With r2SCAN meta-GGA, we obtain for Rb2ZrI3Br3 in R-3m (2 + 2 superlattice) (remark: doubtful) a harmonic mean of the directional hole effective masses of 0.866 m_0.

With rVV10, we obtain for Pt2SSeTe2 in R3m a formation enthalpy of -0.02 eV/atom.

Calculations on the tetragonal Ta2Si(101)/tetragonal BiOI(001) interface with r2SCAN+rVV10 (remark: this method failed a lab check: work of separation) yield a separation work of 0.743 J/m2.

Calculations on ordered In2Se2.5S0.5 in Cm with PET-OMat-S+D3(BJ) (machine-learned potential) yield a lowest ω_opt(Γ) (< 0 if imaginary) of 11.77 cm^-1.

Calculations on O in P3221 with rVV10 (remark: doubtful: it relaxed to a cell whose proportions differ from the given one's by over 8%) yield a lowest ω_opt(Γ) (< 0 if imaginary) of 31.66 cm^-1.

Calculations on ordered Ga0.75Al0.25P in I-42m with r2SCAN meta-GGA yield a mean Bader effective charge Q_B of Ga of 0.91 e, a mean Bader effective charge Q_B of Al of 2.19 e and a mean Bader effective charge Q_B of P of -1.23 e.

With r2SCAN meta-GGA, we obtain for Ir2Ca2Ge in C2/c a resistivity × MFP, worst axis of 154 ×10⁻¹⁶ Ω m².

With HSE06+D3(BJ), we obtain for SbSI in C2/m a lowest ω_opt(Γ) (< 0 if imaginary) of 34.07 cm^-1.

With PET-OMat-S (machine-learned potential), we obtain for Al2CrNb3C2 in P3m1 a cell volume per atom of 14.0 Å^3/atom.

With G0W0@r2SCAN, we obtain for CaO2 in I4/mmm a calculated minimum direct band gap (G0W0+SOC) of 6.57 eV and a calculated difference between the direct and fundamental band gaps (G0W0+SOC) of 0.15 eV.

Calculations on Mo2BC in Cmcm with r2SCAN+D3 yield a length of lattice vector a of 3.087 Å, a unit cell dimension b of 17.345 Å and a c of 3.054 Å.

With r2SCAN meta-GGA, we obtain for IrCoMnTa in Pmmm a V_zz(Ta) of 13.4 ×10²¹ V/m², a magnitude of the Ta quadrupole coupling constant of 1029 MHz, a highest Ta NQR frequency of 219 MHz, a V_zz(Mn) of -1.95 ×10²¹ V/m² and a quadrupole asymmetry parameter for manganese of 0.35.

Calculations on the (0 1 0) facet of CoV2O10P2 in P21/c (top layer P, then CoO4, from the bulk band edges) with r2SCAN+U yield a surface electron affinity χ of 4.63 eV.

Calculations on Sc2Ge2TeF13 in P21/c with GW (G0W0@HSE06) yield a calculated VBM–CBM gap of 2.72 eV.

Calculations on ZrVNi2Ge4 in P4mm (on the lattice of ZrTiNi2Ge4) with DFT (PBEsol) yield a near-Fermi-level density of states (DOS, window half-width ≈ 0.2 eV) of 0.753 states/eV per atom, a spin polarization near E_F of -8.99 % and a largest local spin magnetic moment μ_spin of 0.466 μB.

With rev-vdW-DF2, we obtain for B4AsN3 in P-43m a cell volume per atom of 7.8 Å^3/atom.

In experiments on unstrained SiO2 (P3221), the thermal conductivity is 10.4 W/(m K) (along c, 300 K, TPRC recommended value from measurements). In experiments on unstrained SiO2 (amorphous, fused quartz), the thermal conductivity is 1.34 W/(m K). In experiments on unstrained SiO2 (α), the thermal conductivity is 6.8 W/(m K) (in the basal plane, 300 K). Calculations on beta-cristobalite SiO2 in I-42d (-1% uniaxial strain parallel to [110]) with DFT (PBEsol) yield a lowest ω_opt(Γ) (< 0 if imaginary) of 131.3 cm^-1, a direction-averaged lattice contribution to the thermal conductivity at 300 K of 9.861 W/(m K), a basal-plane (⊥ c) lattice thermal conductivity at T = 300 K of 10.10 W/(m K), a c-axis κ_lat at 300 K of 9.393 W/(m K) and an orientation-averaged phonon thermal conductivity at 300 K for isotopically pure material of 9.876 W/(m K).

Calculations on Lu2Ca in Fd-3m with r2SCAN meta-GGA yield a free-carrier plasma frequency of 2.42 eV, a Fermi velocity v_F (rms) of 2.47 ×10⁵ m/s, a ρ_0 × λ of 22.4 ×10⁻¹⁶ Ω m² and a spin polarization of the current of -30 %.

Calculations on HfGeSe4 in Cmc21 with r2SCAN+rVV10 yield a calculated a_V (lowest direct gap) of 2.92 eV and a bulk modulus (K) of 27.5 GPa.

Calculations on Ca4SiP in P4/mmm with r2SCAN meta-GGA yield a VLT (10 nm film) of 54 %, a width of the hyperbolic frequency range of 0.00 eV and an average interband dielectric loss factor ε″ over the 800–2500 nm band of 0.39.

With r2SCAN meta-GGA, we obtain for Ba4Pd2Ag5 in P2/m a cell volume per atom of 29.6 Å^3/atom.

Calculations on CoCuGeS4 in Imma (T = 300 K) with r2SCAN meta-GGA yield a heat-carrier mean free path (median) of 150 nm, a median speed of heat-carrying phonons of 3.4 km s⁻¹ and a median lifetime of the phonons responsible for heat conduction of 35 ps.

With r2SCAN meta-GGA, we obtain for Al9Mn2La in P6/mmm an ε′(633 nm) of 1.6 and an Im(ε) at 633 nm of 33.

Calculations on tetragonal TiAl(001)/hexagonal MoS2(0001), coincidence cell 2 with r2SCAN+rVV10 with HSE06 band edges (remark: this method failed a lab check: a barrier's change between two metals on one substrate) yield an electron barrier height of 0.772 eV and a hole barrier height of 0.674 eV.